Calculated properties

Q: What does r2SCAN give for SrPtH4 (space group Immm)?
A: The calculated minimum direct band gap is 2.32 eV.

Q: What does PET-OMAD-S (machine-learned potential) give for ScPd2Ga (space group Fm-3m)?
A: The atomic volume is 16 Å³/atom.
In the lab, it shows a volume of 15.97 Å³/atom (diffraction).

Task: estimate the r2SCAN+rVV10 result for Cl₃TlZn (space group No. 62).
Answer: formation enthalpy -1.4 eV atom⁻¹

Task: estimate the r2SCAN result for LiO₄Re (space group No. 12).
Answer: formation enthalpy -2.0 eV atom⁻¹
In the lab, LiO4Re (phase not stated) shows a formation enthalpy of -1060.4 kJ/mol, or -1.8317 eV/atom (298.15 K).

Task: estimate the PBE result for Ca₃Fe₂O₆ (space group No. 139).
Answer: atomic volume 13 Å³/atom

Q: What does r2SCAN+rVV10 give for Bi2SeS2 (space group R-3m)?
A: The atomic volume is 27 Å³/atom.

Q: What does PET-MAD-S 1.6+D3(BJ) (machine-learned potential) give for a sheet of Sb2S3 (space group Pnma) (1 layer)?
A: The cleaving energy is 0.5 J m⁻².

Q: What does r2SCAN give for NbSnTa (space group No. 63)?
A: The net spin moment is 0.0 μ_B/atom.

Task: estimate the PBE result for RhPb (space group P6/mmm).
Answer: net spin moment 0.0 μ_B/atom

Task: estimate the r2SCAN+rVV10 result for GeLi₂O₅Ti (space group No. 129).
Answer: bulk modulus K 107 GPa

Q: What does r2SCAN give for B₁₂F₁₀H₄N₁₀ (space group No. 1)?
A: The formation enthalpy is -1.9 eV atom⁻¹.

Task: estimate the PBE result for Hf2Al3C3N (space group P63/mmc).
Answer: calculated bandgap energy 0.0 eV